First-principles data

BaLa2In2Se7 in Pbam was studied in DFT-PBEsol, where its average volume per atom equals 26.8 Å³ per atom.
RbC2N7O6 in P-1 was studied in DFT-r2SCAN, where its ion-clamped dielectric constant equals 2.45, its ionic part of the relative permittivity equals 1.48, its refractive index n equals 1.56, its refractive index anisotropy (Δn) equals 0.101, its normal-incidence reflectance below the band gap equals 0.048 and its electronic dipole polarizability equals 16.9 Å³ per formula unit.
Within DFT-r2SCAN, Nb6VSn in Cmmm is found to have a reflectivity (450 nm) of 54 %, a reflectivity (550 nm) of 57 %, a reflectivity (633 nm) of 61 % and a reflectivity (650 nm) of 61 %.
ZnGa4As4S in Cm was studied in DFT-r2SCAN, where its average volume per atom equals 22.2 Å³ per atom.
BiSbTe3 in R3m was studied in r2SCAN+rVV10, where its lattice thermal conductivity along the most conductive direction at 300 K (BTE, r2SCAN) equals 1.84 W/(m·K).
Within DFT-HSE06, AlTiV2O6 in R3 is found to have a largest magnitude of the magnetisation integrated over one V-centred atomic sphere of 2.01 μ_B and a largest magnitude of the magnetisation integrated over one Ti-centred atomic sphere of 0.13 μ_B.
K4CaBr6 in R-3c was studied in r2SCAN+rVV10, where its Bader volume averaged over K sites equals 22.1 Å^3, its Bader volume averaged over Ca sites equals 13.2 Å^3 and its Bader volume averaged over Br sites equals 42.7 Å^3.
Y6P5Te in C2/m was studied in DFT-r2SCAN, where its DOS at E_F with SOC equals 0.17 per eV per atom.
Within r2SCAN+rVV10, C16H18O2 in C2/c is found to have an energy above the hull (EAH) of 160 meV per atom, a cohesion energy of 4.90 eV atom⁻¹ and a density of 1.26 g/cm³.
Within DFT-r2SCAN, Sc6MgHf in P4/mmm is found to have a Sc–Hf nearest-neighbor distance of 3.19 Å, a nearest-neighbour Sc–Sc distance of 3.19 Å and a Sc–Mg nearest-neighbor distance of 3.26 Å.
Sr2PdAl4Si3 in P-4m2 was studied in DFT-r2SCAN, where its L* value equals 76, its redness (a*) equals 6, its b* value equals -4 and its colour coordinate C* (CIELAB) equals 7.
Sr2InAlSe5 in Cmc2_1 was studied in DFT-HSE06, where its calculated energy gap equals 2.18 eV.
Within r2SCAN+rVV10, Tl2ScPuS4 in P2/m is found to have a net magnetic moment μ of 0.00 μB per atom.
Mn2Pd12BiSb in I4/mmm (spins ferromagnetic) was studied in WC, where its net magnetic moment μ equals 0.59 μB per atom.
Within G₀W₀@r2SCAN, Ag2ZnGa in Pmm2 is found to have an excited-electron lifetime at 2 eV from one-shot GW of 15.8 fs, an inelastic mean free path (IMFP) of 2 eV electrons from G₀W₀ of 17.5 nm, an inelastic mean free path (IMFP) of 5 eV electrons from G₀W₀ of 4.2 nm, a G0W0 quasiparticle lifetime of holes 2 eV below the Fermi level of 13.0 fs and a hole IMFP at 2 eV (G0W0) of 13.0 nm.
Within DFT-r2SCAN, Li8SnO6 in R-3 is found to have an electron effective mass of 0.64 mₑ.
Within DFT-r2SCAN, Ba3Ga2N4 in C2/c is found to have a bulk modulus K of 77 GPa.
K3Mn2O8 in C2/m was studied in r2SCAN+U, where its principal component of the electric field gradient at the manganese site equals 5.35 ×10²¹ V/m², its electric field gradient asymmetry η at the manganese nucleus equals 0.11, its Mn NQCC (absolute value) equals 42.7 MHz and its max. NQR freq. (Mn) equals 12.8 MHz.
Within mBEEF, CdHgSSe in R3m (remark: doubtful: the gap is so narrow that the bands may be inverted) is found to have an electron effective mass of 0.04 mₑ.
Ag4SnF10 in I4/m was studied in DFT-r2SCAN, where its logarithmic volume derivative of the magnetic moment equals 0.10 and its bulk modulus B equals 89.1 GPa.
Within DFT-HSE06, CoNiP in P4/nmm is found to have an enthalpy of formation of -0.40 eV atom⁻¹.
2H-ZnSe (-1% equibiaxial strain in (11-20)) was studied in DFT-PBEsol (remark: without LO-TO splitting), where its top zone-centre optical mode equals 221 1/cm. Experiment gives unstrained ZnSe (zinc blende, F-43m) a highest zone-centre phonon of 205 cm⁻¹ (powder, 300 K, Raman scattering).
Within DFT-r2SCAN, BaIrCuZn in R3m is found to have a shear elastic modulus of 25.2 GPa, an E-modulus of 67.5 GPa, a Poisson ratio (ν) of 0.34, a density of 8.37 g/cm³, a bulk modulus B of 66.9 GPa and an A_U of 2.8.
NaCdCl3 in R-3 was studied in r2SCAN+rVV10, where its principal component of the electric field gradient at the sodium site equals 0.121 ×10²¹ V/m², its electric field gradient asymmetry η at the sodium nucleus equals 0.00, its Na NQCC (absolute value) equals 0.305 MHz, its max. NQR freq. (Na) equals 0.152 MHz, its principal component of the electric field gradient at the cadmium site equals 0.84 ×10²¹ V/m² and its electric field gradient asymmetry η at the cadmium nucleus equals 0.00.